Experimental results

According to lab measurements, RbCoF3 (Pm-3m, 5 atoms per cell) has a unit cell volume of 71.01 Å³.
According to lab measurements, LuTl3 (Pm-3m, Z = 1, diffraction) has a unit cell volume of 99.77 Å³.
In the laboratory, S (R-3, hexagonal axes, 18 atoms per cell, 183 K, diffraction) shows a unit cell volume of 424.1 Å³.
According to lab measurements, Li3Fe2P3O12 (R-3, hexagonal axes, Z = 6, diffraction) has a unit cell volume of 1345 Å³.
In the laboratory, CrN (face centred cubic, Fm-3m, 8 atoms per cell) shows a unit cell volume of 71.42 Å³.
In the laboratory, NiAs2 (Pbca, 24 atoms per cell, diffraction) shows a unit cell volume of 380.6 Å³.
According to lab measurements, HfMo2 (Fd-3m, 24 atoms per cell, diffraction) has a unit cell volume of 435 Å³.
In the laboratory, Mg3Pr (BiF3 type, Fm-3m, 16 atoms per cell) shows a unit cell volume of 410.2 Å³.
In the laboratory, GdCdPd (P-62m, Z = 3, X-ray diffraction) shows a unit cell volume of 195 Å³.
According to lab measurements, CaMnGe (P4/nmm, 6 atoms per cell, diffraction) has a unit cell volume of 130.1 Å³.
According to lab measurements, Cs2SrV4O12 (P4/mmm, 19 atoms per cell, diffraction) has a unit cell volume of 349.7 Å³.
According to lab measurements, Nd2Ni7P4 (Pmn21, Z = 2, diffraction) has a unit cell volume of 361.6 Å³.